First-principles data

NaLiTa2S4 (P-3m1) by GGA-PBEsol → calculated minimum vertical band gap 1.506 eV
Tl2SiSe3 (P-1), -2.4% biaxial strain in the (001) plane, other dimensions held by TASK → calculated minimum vertical band gap 3.020 eV
MgCd3SeTe3 (Pmm2) by PBE0-1/3 → calculated minimum vertical band gap 2.925 eV
LiNbO3-type MgTiO3, -1% [11-20] uniaxial strain by r²SCAN → calculated minimum vertical band gap 4.056 eV; vs experimental value: unstrained MgTiO3 (geikielite, R-3): band gap 3.7 eV
Mg6SnO8 (Fm-3m), (001) plane strained biaxially by +1.5%, remaining dimensions unchanged by MS0 → calculated minimum vertical band gap 4.276 eV
BeMgZn2S4 (P-42m) by MS2 → calculated minimum vertical band gap 3.397 eV
Ba2TiOS3 (Immm) by HSEsol → calculated minimum vertical band gap 1.677 eV
YCuSTe (P21/c), +2.25% shear, axes [010] and [100] by HSE → calculated minimum vertical band gap 1.176 eV, directionally averaged hole effective mass (harmonic mean) 0.436 m0, strain energy 1.219 meV/atom, τ_shear 0.799 GPa
GaSb, -3% isotropic strain within the (110) plane by M05 → calculated minimum vertical band gap 1.647 eV; vs experimental value: unstrained GaSb (F-43m): band gap 0.8 eV (80 K, optical absorption edge)
GaAl2Sb3 (P3m1), P3m1 atomic arrangement with 33% mixed pairs by PBEsol+D3(BJ) → calculated minimum vertical band gap 0.297 eV
SnGeTe2 (R3m) by HSE → calculated minimum vertical band gap 1.339 eV
B2S3 (Cmc21) by r2SCANh → calculated minimum vertical band gap 3.075 eV
CaZn2O3 (P3m1), at 6 GPa by GW (G0W0@PBE) → calculated minimum vertical band gap 2.477 eV
scheelite LuNbO4 by GGA-PBEsol → calculated minimum vertical band gap 3.808 eV
Sc4Se3STe2 (C2), same cell size and shape as Y4Se3STe2 by r²SCAN → calculated minimum vertical band gap 1.722 eV
Pb2AlNbO6 (Fm-3m), +1.2% shear, axes [001] and [110] by PBEsol0 → calculated minimum vertical band gap 4.843 eV
PdGeS (Pca21), -0.75% isotropic strain within the (010) plane by r²SCAN → calculated minimum vertical band gap 0.782 eV
C20H12N4S4 (C2/c), under 1 GPa by DFT-LDA → calculated minimum vertical band gap 1.194 eV
Ag3AsO4 (P-43n), under 6 GPa by HSE (remark: doubtful) → calculated minimum vertical band gap 1.274 eV; vs experimental value: Ag3AsO4 (P-43n) at ambient pressure: band gap 1.6 eV (powder)
FrKF2 (R-3m), -3.6% isotropic strain within the (0001) plane by HSE → calculated minimum vertical band gap 7.173 eV
monoclinic wolframite ScNbO4 (110), t_film = 11.0 Å by GGA-PBEsol → calculated minimum vertical band gap 2.973 eV; vs experimental value: bulk ScNbO4 (monoclinic wolframite-type, P2/c): band gap 4.8 eV (powder, UV-vis diffuse reflectance)
Sn3SeS5 (R3) by r²SCAN → calculated minimum vertical band gap 1.704 eV
MgAl2Se4 (I422) by HSE → calculated minimum vertical band gap 1.555 eV
BaSrCa2O2S2 (P3m1), same cell size and shape as BaSrCd2O2S2 by HSE → calculated minimum vertical band gap 4.746 eV